First-principles data

crystal & space group & case & method & remark & result & experiment \\
\hline
Cu3HgTe4 & P-43m & - & HSE06 hybrid DFT & - & density of states within about 0.2 eV of the Fermi level 0.408 states/eV per atom & - \\
C2S2Ti3Zr(11-20) & P3m1 & 8.1 Å slab & r2SCAN meta-GGA & - & density of states within about 0.2 eV of the Fermi level 0.471 states/eV per atom & - \\
Sn2Y & Cmcm & ε_biax = -1.2% in the (001) plane & MVS & - & density of states within about 0.2 eV of the Fermi level 0.371 states/eV per atom & - \\
CuGeTi(11-20) & P63mc & 4.1 Å slab & r2SCAN meta-GGA & - & density of states within about 0.2 eV of the Fermi level 0.884 states/eV per atom & - \\
Co2CuZr3 & P4/mmm & ε_biax = +0.5% in the (001) plane & GGA-PBEsol & - & density of states within about 0.2 eV of the Fermi level 0.929 states/eV per atom; energy relative to the unstrained cell 0.194 meV/atom; mean in-plane stress, positive in tension 0.943 GPa & - \\
AgPd3Ti2 & P4mm & - & HSE06 hybrid DFT & - & density of states within about 0.2 eV of the Fermi level 0.309 states/eV per atom & - \\
B4InMg & P6/mmm & - & r2SCAN+D3(BJ) & - & density of states within about 0.2 eV of the Fermi level 0.149 states/eV per atom & - \\
A15 InNb3 & - & +1.5% axial strain along [110] at fixed cross-section & r2SCAN meta-GGA & - & density of states within about 0.2 eV of the Fermi level 1.476 states/eV per atom; energy relative to the unstrained cell 1.760 meV/atom; uniaxial stress, positive in tension 2.144 GPa & - \\
BCuTi & P-3m1 & ε_biax = -1.5% in the (0001) plane & DFT-LDA & doubtful: the average over energy may be far from the value at the Fermi level itself, and can even change the other way & density of states within about 0.2 eV of the Fermi level 0.521 states/eV per atom & - \\
hexagonal iron monogermanide & P6/mmm & +3% strain applied along the [0001] axis & GGA-PBEsol & - & density of states within about 0.2 eV of the Fermi level 0.743 states/eV per atom; spin polarisation near the Fermi level -53.05 %; largest spin moment on one atom 1.407 μB; energy relative to the unstrained cell 9.575 meV/atom; uniaxial stress, positive in tension 7.295 GPa & unstrained FeGe (P6/mmm): ordered moment = 1.6 μB (single crystal, for Fe, 4.2 K, single-crystal neutron diffraction) \\
Al2Ni3Y & Cmmm & - & BEEF-vdW & - & density of states within about 0.2 eV of the Fermi level 0.769 states/eV per atom & - \\
C2PSbTi4 & P-6m2 & - & WC & - & density of states within about 0.2 eV of the Fermi level 0.502 states/eV per atom & - \\
Ge4NiZr & P4/mmm & ε_biax = +2% in the (001) plane & rMS-RPBEl & - & density of states within about 0.2 eV of the Fermi level 0.427 states/eV per atom & - \\
BaSnBi2 & Cmcm & - & HSE06 hybrid DFT & doubtful & density of states within about 0.2 eV of the Fermi level 0.352 states/eV per atom & - \\
FeIr4 & R-3m & - & r2SCAN-L & - & density of states within about 0.2 eV of the Fermi level 0.996 states/eV per atom; spin polarisation near the Fermi level -10.20 %; largest spin moment on one atom 2.738 μB & - \\
BaGa3Rh2 & P6/mmm & - & r2SCAN meta-GGA & - & density of states within about 0.2 eV of the Fermi level 0.691 states/eV per atom & - \\
CoLa2NiRu2 & C2/m & - & optPBE-vdW & - & density of states within about 0.2 eV of the Fermi level 0.792 states/eV per atom; spin polarisation near the Fermi level -11.23 %; largest spin moment on one atom 1.037 μB & - \\
L12 Ir3Nb & - & +1% strain applied along the [111] axis & HSE06 hybrid DFT & - & density of states within about 0.2 eV of the Fermi level 0.239 states/eV per atom; mean Fermi velocity 8.158 10⁵ m/s; energy relative to the unstrained cell 3.017 meV/atom; uniaxial stress, positive in tension 6.551 GPa & - \\
Rh (elemental rhodium) & P63/mmc & - & GGA-PBEsol & - & density of states within about 0.2 eV of the Fermi level 1.451 states/eV per atom; mean Fermi velocity 4.211 10⁵ m/s; Drude plasma energy (mean over directions) 8.250 eV; Drude plasma energy (in the basal plane) 8.198 eV; Drude plasma energy (along c) 8.353 eV; resistivity times mean free path, ρλ (mean over directions) 3.970 10⁻¹⁶ Ω m² & Rh (Fm-3m): plasma energy = 4.16 eV (from infrared Drude fit, optical), plasma energy = 5.19 eV (from infrared Drude fit, optical), product of resistivity and mean free path = 4.5 10⁻¹⁶ Ω m² (film, by Fuchs' model, Fuchs-Sondheimer fit of resistivity against thickness) \\
Al2As3In3N2 & R3m & +2.4% biaxial strain in (0001), no Poisson relaxation & r2SCAN meta-GGA & - & density of states within about 0.2 eV of the Fermi level 0.070 states/eV per atom; energy relative to the unstrained cell 13.25 meV/atom; mean in-plane stress, positive in tension 4.179 GPa & - \\
AuPt2Zn3 & P4/mmm & under 1.5 GPa pressure & WC & - & density of states within about 0.2 eV of the Fermi level 0.263 states/eV per atom & - \\
Al2Co3Ge2 & Immm & - & GGA-PBEsol & - & density of states within about 0.2 eV of the Fermi level 0.472 states/eV per atom & - \\
MoNi4 & I4/m & - & AM05 & - & density of states within about 0.2 eV of the Fermi level 1.040 states/eV per atom & - \\
N4Sc2TaZr & P2/m & +2.25% strain applied along the [001] axis & TASK & - & density of states within about 0.2 eV of the Fermi level 0.254 states/eV per atom & - \\